Ir4Bi3SbSe4 (space group R3, rhombohedral)
functional: GGA-PBEsol
volume: 20.6 Å³ per atom

beta-SnSe
functional: rVV10
volume: 28.2 Å³ per atom
measured: SnSe (Fm-3m): volume 27.27 Å³/atom (diffraction)

Zr2Fe3Ni (space group R-3m)
functional: r2SCAN meta-GGA
volume: 14.5 Å³ per atom

KErSe2 (space group R-3m)
functional: r²SCAN+rVV10
volume: 27.9 Å³ per atom

MgBrCl (space group C2/m)
functional: r²SCAN+rVV10
volume: 24.4 Å³ per atom

BaGaAlO4 (space group C2)
functional: r2SCAN meta-GGA
volume: 15.4 Å³ per atom

BaSrMg4BiAs3 (space group C2/m, monoclinic)
functional: r2SCAN meta-GGA
volume: 27.8 Å³ per atom

Cu2MgO3 (space group Cmmm, orthorhombic)
functional: r²SCAN+U
volume: 10.4 Å³ per atom
measured: Cu2MgO3 (Pmmn): volume 9.94 Å³/atom (diffraction)

AgZn2AlTe4 (space group I-42m, tetragonal), at 1.5 GPa
functional: HSE06 hybrid DFT
volume: 29.0 Å³ per atom

Hf2Ni3Si4 (space group Cmce, orthorhombic)
functional: r2SCAN meta-GGA
volume: 13.3 Å³ per atom

ordered LaSn0.25Ge0.75 (space group Cm, monoclinic)
functional: r2SCAN meta-GGA
volume: 28.4 Å³ per atom

W2O3(PO4)2 (space group Pnnm, orthorhombic)
functional: r2SCAN meta-GGA
volume: 12.7 Å³ per atom

C4H18N2O9P2 (space group P-1, triclinic)
functional: r²SCAN+rVV10
volume: 8.2 Å³ per atom
measured: volume 8.70 Å³/atom (diffraction)

Ir2CuAl (space group P4/mmm, tetragonal)
functional: AM05
volume: 13.0 Å³ per atom

Sc4PtNi2Ga (space group R-3m)
functional: SCAN+rVV10
volume: 16.7 Å³ per atom

C40 CrSi2 (space group P6222, hexagonal)
functional: r2SCAN meta-GGA
volume: 11.6 Å³ per atom
measured: volume 12.02 Å³/atom (diffraction)

Ba3SiO (space group Imma, orthorhombic)
functional: MACE-MPA-0 (machine-learned potential)
volume: 31.2 Å³ per atom

Ti5Mn4Cu (space group P4/mmm)
functional: r2SCAN meta-GGA
volume: 13.7 Å³ per atom

Ni5O4(AsO4)2 (space group C2, monoclinic)
functional: r²SCAN+U
volume: 10.6 Å³ per atom

YZr2InN (space group P4/mmm, tetragonal)
functional: r2SCAN meta-GGA
volume: 19.5 Å³ per atom

Ni5CuB2 (space group Immm, orthorhombic)
functional: r2SCAN meta-GGA
volume: 9.7 Å³ per atom

In3Ga2P4As (space group Imm2, orthorhombic), -0.5% biaxial strain in the (001) plane
functional: SevenNet-0 (machine-learned potential)
volume: 24.4 Å³ per atom

CdZn5S6 (space group R3, rhombohedral), +1.5% uniaxial strain along [11-20]
functional: PET-OMat-S+D3(BJ) (machine-learned potential)
volume: 20.5 Å³ per atom

SrAg2GeS3Se (space group P21, monoclinic)
functional: HSE06 hybrid DFT
volume: 23.7 Å³ per atom